First-principles data

compound; space group; case; method; remark; result; measured
rubidium cadmium hafnium oxide Rb2CdHf3O8; No. 160; -; r2SCAN meta-GGA; -; "in-plane (ab) hole effective mass 1.3 m₀; hole effective mass along the c axis 6.6 m₀"; -
Mo55Zr38Hf7 metallic glass (at.%); -; -; r2SCAN meta-GGA; a learned potential made the glass; "gravimetric density 8.722 g/cc; mean coordination 12.703; average bond distance 3.030 Å; energy of formation ΔE_f 0.167 eV per atom"; -
Y4Co4InGa intermetallic; No. 12; -; MACE-MPA-0 (machine-learned potential); -; "polycrystalline shear modulus in the Voigt-Reuss-Hill approximation 38.89 GPa; aggregate Young's modulus Y (VRH) 100.8 GPa; highest Γ-point phonon frequency of the simulation cell 206.2 1/cm; alloy formation enthalpy from the Immm parent compounds Y2Co2Ga and Y2Co2In 6.345 meV atom⁻¹; Poisson's ratio ν_H in the Hill approximation 0.296; v_L (polycrystal) 4.473 km/s"; -
La2GaAl2; C2/m; -; r2SCAN meta-GGA; -; "second-order elastic constant C44 52.7 GPa; second-order elastic constant C55 25.4 GPa; second-order elastic constant C66 37.1 GPa; second-order elastic constant C15 -17.4 GPa; second-order elastic constant C25 -1.4 GPa; second-order elastic constant C35 -22.2 GPa"; -
FePd2Au3; P-1; -; r2SCAN meta-GGA; -; "second-order elastic constant C44 56.1 GPa; second-order elastic constant C55 37.6 GPa; second-order elastic constant C66 33.3 GPa; second-order elastic constant C14 -8.1 GPa; second-order elastic constant C15 7.8 GPa; second-order elastic constant C16 9.4 GPa"; -
LiNbO3; C2/m; -; r2SCAN meta-GGA; -; "absolute value of eQV_zz/h at the niobium nucleus 30.6 MHz; highest zero-field quadrupole resonance frequency of the Nb nuclei 5.10 MHz"; LiNbO3 (R3c): quadrupole coupling = 22.02 MHz (for Nb, for ⁹³Nb)
Mg2Zn3Al intermetallic; No. 166; (0001) plane strained biaxially by -0.8%; r2SCAN meta-GGA; -; lowest optical phonon frequency at Γ (imaginary shown as negative) 78.71 1/cm; -
lead tin telluride Pb3SnTe4; No. 123; n-type carriers; HSE06 + spin-orbit coupling; -; "(PF/τ)_max (300 K) 7.0 ×10¹⁰ W/(m K² s); (PF/τ)_max (600 K) 26 ×10¹⁰ W/(m K² s); (PF/τ)_max (900 K) 55 ×10¹⁰ W/(m K² s)"; -